First-principles data

Task: estimate the r2SCAN+rVV10, against HSE06's band edges result for interstitial Be in Ca4Bi2O (I4/mmm).
Answer: defect's donor level, below the conduction-band bottom 0.17 eV and defect's deepest level, from the nearer band edge 0.17 eV

Q: What does DFT (r2SCAN) give for SrMgGe (No. 189)?
A: The volume is 25.9 Å³ per atom.

Q: What does DFT-PBEsol give for the (101) facet of La₅In₃ (No. 140) (5.5 Å film)?
A: The surface energy is 0.86 J/m².

Task: estimate the DFT (LDA) result for V₄N (No. 221) (+0.5% biaxial strain in the (110) plane).
Answer: density of states within about 0.2 eV of the Fermi level 1.201 states/eV per atom, energy relative to the unstrained cell -0.025 meV/atom and mean in-plane stress, positive in tension -0.159 GPa

Task: estimate the hybrid DFT (HSE06) result for Sr₂CuO₄ (No. 139).
Answer: formation energy -1.66 eV per atom

Task: estimate the DFT (r2SCAN) result for CuMgCr₄Se₈ (No. 216).
Answer: site moments (Cu) -0.17 μB and site moments (Cr) 2.91 μB

Q: What does hybrid DFT (HSE06) give for alpha-Ga₂O₃?
A: The bulk modulus in HSE06 is 236 GPa, the shear modulus in HSE06 is 103 GPa and the Young's modulus in HSE06 is 271 GPa.
In experiments on it, the bulk modulus is 220 GPa (powder, synchrotron X-ray diffraction in a diamond-anvil cell). In experiments on Ga2O3 (C2/m), the shear modulus is 79.9 GPa (single crystal, resonant ultrasound spectroscopy). In experiments on Ga2O3 (R-3c), the Young's modulus is 283.4 GPa (film, (0001) face, nanoindentation).

Task: estimate the r2SCAN+DMFT at 600 K with a fixed double counting, paramagnetic result for CaFe₄B₄ (No. 86) (double counting: fixed, kelvin: 600).
Answer: paramagnet's gap by DMFT 0.0 eV

Q: What does hybrid DFT (HSE06) give for ordered In₀.₅Ga₀.₅As₀.₅Sb₀.₅ (No. 156)?
A: The density of states within about 0.2 eV of the Fermi level is 0.048 states/eV per atom.

Q: What does DFT-PBEsol give for Y3CuAl3Ge2 (P-62m)?
A: The volume is 19.2 Å³ per atom.

Q: What does HSE06 + spin-orbit coupling give for Si0.09375Ge0.90625/Si on Ge(001)?
A: The electron barrier from the first layer into the second is -0.774 eV, the hole barrier from the first layer into the second is 0.466 eV, the theoretical first layer's gap is 0.776 eV and the theoretical second layer's gap is 0.469 eV.

Task: estimate the DFT (r2SCAN) result for SrRh₂Ga₂ (No. 139).
Answer: field gradient Vzz (Sr) -8.39 ×10²¹ V/m², field gradient's asymmetry (Sr) 0.00, quadrupole coupling size (Sr) 61.8 MHz, highest NQR line (Sr) 10.3 MHz, field gradient Vzz (Rh) 6.66 ×10²¹ V/m² and field gradient's asymmetry (Rh) 0.00

Q: What does r2SCAN+rVV10 with HSE06 band edges give for P42/mnm MgF2(101) on R3m InGaZnO4(11-20)?
A: The valence offset (film less substrate) is -3.25 eV and the conduction offset (film less substrate) is 3.40 eV.

Task: estimate the DFT (r2SCAN) result for Mg₇Pd₂Ag (No. 156).
Answer: reflectance (450 nm) 70 %, reflectance (550 nm) 70 %, reflectance (633 nm) 86 % and reflectance (650 nm) 86 %

Task: estimate the r2SCAN+U result for KGaUBr₆ (No. 163).
Answer: other spins edge below the valence band top 0.25 eV and other spins edge above the conduction band bottom 0.98 eV

Task: estimate the DFT (r2SCAN) result for ordered CaIr₂Ga₁.₅Al₀.₅ (No. 115) (remark: metallic, and in good metals electrons carry most of the heat).
Answer: bulk over shear modulus 3.64, longitudinal sound speed 4.26 km/s, transverse sound speed 1.91 km/s, mean sound speed 2.15 km/s, Debye temperature 244 K and minimum lattice thermal conductivity 0.65 W/(m K)

Task: estimate the r2SCAN+U shifted to the HSE06 gap result for Co₂FeF₆ (No. 136).
Answer: refractive index at 589 nm (across c) 1.55 and refractive index at 589 nm (along c) 1.57

Task: estimate the PET-MAD-S 1.6 (machine-learned potential) result for V₅Pb (No. 65).
Answer: volume 14.9 Å³ per atom

Task: estimate the DFT (r2SCAN) result for Pd₂B (No. 58).
Answer: reflectance (450 nm) 44 %, reflectance (550 nm) 42 %, reflectance (633 nm) 39 % and reflectance (650 nm) 41 %

Task: estimate the r2SCAN+rVV10 result for PbTiO₃ (No. 148).
Answer: volume 15.2 Å³ per atom
Measurements on PbTiO3 (P4mm) find a volume of 12.68 Å³/atom (298 K, diffraction).

Q: What does r2SCAN+rVV10 give for MgRu₃Sb₃ (No. 6)?
A: The formation energy is -0.19 eV per atom.

Q: What does DFT (r2SCAN) give for Na2S4O6·2H2O (C2)?
A: The largest harvesting figure is 0.94 GPa.

Q: What does PET-OMat-S (machine-learned potential) give for Ag₂ZnSnTe₄ (No. 121)?
A: The formation energy is -0.23 eV per atom.

Q: What does DFT (r2SCAN) give for Mo₂Ru₅GaB₂ (No. 127)?
A: The mean interband ε2 from 800 to 2500 nm is 36.

Q: What does DD-RSH-CAM give for substitutional Si on the Ga site in HgGa₄As₄Se (No. 160) (site 3a at 0 0 0.4)?
A: The transition level above valence band (+1/0) is 1.15 eV and the transition level below conduction band (+1/0) is 0.00 eV.

Q: What does AMSET without the carriers' screening of phonons (r2SCAN's bands fitted to HSE06's, with spin-orbit coupling) give for Cd5Ga2Se8 (I-4m2)?
A: The mobility of electrons at 600 K by AMSET is 104 cm²/(V s), the peak power factor with electrons at 600 K by AMSET is 3.6 μW/(cm K²), the Seebeck coefficient with 10¹⁹ electrons per cm³ at 600 K by AMSET is -161 μV/K, the peak figure of merit with electrons at 600 K for an assumed lattice is 0.18, the mobility of electrons at 600 K by AMSET along the second-best axis is 109 cm²/(V s) and the rate at which polar phonons scatter electrons in the pure crystal at 600 K is 103.8 per ps.

Task: estimate the DFT (r2SCAN) result for Nb₆W₂Mo (No. 12).
Answer: reflectance (450 nm) 59 %, reflectance (550 nm) 58 %, reflectance (633 nm) 60 % and reflectance (650 nm) 60 %

Task: estimate the r2SCAN+rVV10 result for ordered CuGaTe₀.₅S₁.₅ (No. 5).
Answer: formation energy -0.57 eV per atom

Task: estimate the hybrid DFT (HSE06) result for Na₃HoCl₆ (No. 14).
Answer: electronic permittivity 2.65, refractive index 1.63, birefringence 0.008, reflectance below the gap 0.057 and electronic polarisability 20.4 Å³ per formula unit

Task: estimate the DFT (r2SCAN) result for Ti₃Rh₅ (No. 55).
Answer: unscreened plasma energy of free electrons 3.11 eV, least unscreened plasma energy over polarisations 2.90 eV, lowest plasmon 10.92 eV, sunlight absorbed by an opaque piece 41 %, daylight through a 10 nm film 14 % and width of hyperbolic range 0.00 eV

Task: estimate the HISS+SOC result for ordered MoGe₀.₂₅Sn₀.₇₅ (No. 187).
Answer: density of states within about 0.2 eV of the Fermi level 0.327 states/eV per atom

Q: What does DFT-PBEsol give for cubic Ba₂CaWO₆?
A: The volume is 14.6 Å³ per atom.
In experiments on Ba2CaWO6 (I4/m), the volume is 14.76 Å³/atom (diffraction).